Computed values

Pt4NiCd in No. 123; MACE-MPA-0 (machine-learned potential) (remark: without LO-TO splitting); highest zone-center phonon frequency: 216 cm-1
Nb3Mo5 in Fmmm; HSE06 (remark: without LO-TO splitting); highest zone-center phonon frequency: 293 cm-1
D019 Fe3Ga in No. 194, +1.6% uniaxial strain along [0001]; PBEsol (remark: without LO-TO splitting); highest zone-center phonon frequency: 301 cm-1
α-AgSbS2 in No. 15; r2SCAN (remark: without LO-TO splitting); highest zone-center phonon frequency: 325 cm-1
SnO in No. 31, +1% biaxial strain in the (001) plane; LDA (remark: doubtful: it relaxed to a cell whose proportions differ from the given one's by over 8%; without LO-TO splitting); highest zone-center phonon frequency: 482 cm-1
Ga3AlAsSb3 in No. 156; PET-OMAD-S (machine-learned potential) (remark: without LO-TO splitting); highest zone-center phonon frequency: 320 cm-1
CO2 in Pnma, at 1 GPa; LDA (remark: without LO-TO splitting); highest zone-center phonon frequency: 2443 cm-1; vs measured: CO2 (alpha-CO2 (cubic), Pa-3): highest zone-centre phonon = 2344 cm⁻¹ (film, 65 K, infrared transmission spectroscopy)
Ga2IClBr4 in No. 1; rVV10 (remark: without LO-TO splitting); highest zone-center phonon frequency: 239 cm-1
Ir4NiAu in No. 123; GAM (remark: without LO-TO splitting); highest zone-center phonon frequency: 245 cm-1
CoPt2Sn in No. 123, on the lattice of RhPt2Sn; PBEsol (remark: without LO-TO splitting); highest zone-center phonon frequency: 182 cm-1
KLi6TaO6 in No. 166; r2SCAN (remark: without LO-TO splitting); highest zone-center phonon frequency: 734 cm-1
MoCo3 in I4/mmm; SevenNet-0 (machine-learned potential) (remark: without LO-TO splitting); highest zone-center phonon frequency: 224 cm-1
BaGa4O7 in No. 15; r2SCAN (remark: without LO-TO splitting); highest zone-center phonon frequency: 841 cm-1
BeZnGe2As4 in No. 82; r2SCAN (remark: without LO-TO splitting); highest zone-center phonon frequency: 508 cm-1
CuAlS2 in No. 194, +1.2% uniaxial strain along [11-20]; PBEsol (remark: without LO-TO splitting); highest zone-center phonon frequency: 494 cm-1; vs measured: unstrained CuAlS2 (I-42d): highest zone-centre phonon = 446 cm⁻¹ (single crystal, 300 K, Raman scattering)
MgSc2F8 in No. 12; r2SCAN (remark: without LO-TO splitting); highest zone-center phonon frequency: 606 cm-1